- tetragonal InCu2Ce2 (P4/mbm): HSE06 computed band gap Eg 0.00 eV
- Fe2BP3O12 (P63/m): r2SCAN+U specific heat cv at 298 K 0.679 J g⁻¹ K⁻¹
- monoclinic CuCa2TeO6 (P2_1/c): r2SCAN+U θCW -15 K
- pyrophyllite dehydroxylate (Al2Si4O11), +2.25% biaxial strain in the (001) plane, other dimensions held: r2SCAN+D3(BJ) mean nearest-neighbour (NN) spacing 1.641 Å, minimum first-shell distance around O 1.624 Å, maximum distance from O to its first-shell neighbors 1.966 Å
- monoclinic AlSi2Te6 (C2/c): r2SCAN+rVV10 mean Al Bader volume 8.5 Å^3, mean Si Bader volume 15.4 Å^3, mean Te Bader volume 42.7 Å^3
- orthorhombic barium perchlorate (Fddd): r²SCAN r2SCAN band gap without spin-orbit coupling 6.71 eV
- rhombohedral Al2InLaO6 (R32): r²SCAN density 6.395 g/cm³, mean nearest-neighbour (NN) spacing 1.973 Å, a-axis lattice constant 5.277 Å, unit cell dimension c 13.04 Å, average of the 3 shortest interatomic distances from the In site 2.141 Å
- orthorhombic RhNi5Ge2 (Pbam): r²SCAN on-site magnetic moment m_Rh 0.12 μB
- MgZnHg2SeTe3 (Pmm2): PBEsol (remark: without LO-TO splitting) maximum zone-center phonon frequency (no LO-TO splitting) 255 cm⁻¹
- La4Ni13C4 (Cmmm): r²SCAN lanthanum 5d density of states at the Fermi energy per eV per lanthanum atom 0.24, lanthanum 4f density of states at the Fermi energy per eV per lanthanum atom 0.031, nickel 3d density of states at the Fermi energy per eV per nickel atom 0.51, carbon 2p density of states at the Fermi energy per eV per carbon atom 0.27
- triclinic CsGaUO10P2 (P-1): r²SCAN C11 43.8 GPa, C12 15.7 GPa, C13 23.8 GPa, C22 48.1 GPa, C23 26.5 GPa, C33 87.0 GPa
- monoclinic Cs2GeS3 (C2/m): PBEsol average electronic part of the relative permittivity 3.811, n∞ (orientational average) 1.952
- wurtzite GeSi (P6_3mc): r²SCAN (remark: signs depend on the cell's orientation) e15 coefficient -0.01 C m⁻², e31 coefficient -0.02 C m⁻², e33 coefficient 0.02 C m⁻²
- Rb2CuTaS4 (Fddd), electrons: HSE06+SOC absolute Seebeck coefficient S(T = 600 K) at doping level N = 1e+18 cm⁻³ -732 μV K⁻¹, absolute Seebeck coefficient S(T = 600 K) at doping level N = 1e+19 cm⁻³ -534 μV K⁻¹, absolute Seebeck coefficient S(T = 600 K) at doping level N = 1e+20 cm⁻³ -335 μV K⁻¹, absolute Seebeck coefficient S(T = 600 K) at doping level N = 1e+21 cm⁻³ -131 μV K⁻¹
- triclinic C20H19ClN2O (P1): r2SCAN+rVV10 atomic volume 9.3 Å^3/atom; vs measured: volume 10.03 Å³/atom (296 K, diffraction)
- α-titanium(III) oxide: LAK ΔHf -3.16 eV/atom; vs measured: formation enthalpy -367 kcal/mol (corundum)
- orthorhombic TaThN3 (Pnma): HSE06 with spin-orbit coupling HSE06 direct–fundamental gap difference including SOC 0.00 eV, HSE06 band gap reduction due to spin-orbit coupling 0.09 eV
- orthorhombic In3Ni3Y2La (Amm2): r²SCAN zz component of the La electric-field-gradient tensor in its principal axis system -6.64 ×10²¹ V/m², ηQ(La) 0.33, abs(CQ) for La 33.1 MHz, highest-frequency La NQR line 7.01 MHz, zz component of the Y electric-field-gradient tensor in its principal axis system 1.51 ×10²¹ V/m², ηQ(Y) 0.75
- rhombohedral TiZr6N6H2 (R-3m): r2SCAN with the coupling to phonons γ (r2SCAN) 9.20 mJ/(mol K²)
- orthorhombic PtRhMg4La2 (Amm2): r²SCAN ωp 3.24 eV, Fermi velocity vF (rms) 4.05 ×10⁵ m/s, ρ·λ 20.2 ×10⁻¹⁶ Ω m², plasma frequency along the direction where it is lowest 2.38 eV, ωp,max 3.94 eV, ρλ along the most favorable axis 13.9 ×10⁻¹⁶ Ω m²
- triclinic Al4RbK3As4O2 (P1): SevenNet-0+D3(BJ) (machine-learned potential) atomic volume 22.9 Å^3/atom
- monoclinic CdSr2TeO6 (P2_1/c): r²SCAN density 6.16 g/cm³, energy relative to competing phases -31 meV atom⁻¹, cohesion energy 4.57 eV/atom
- cubic NiFe2Si(211) surface (Fm-3m): r²SCAN γ_surf 1.23 J m-2
- orthorhombic Ga2Ru (Fddd), B incorporated on the Ga sublattice (B_Ga), in the growth that favours it most: r2SCAN with HSE06 band edges formation energy with the Fermi level at midgap 1.57 eV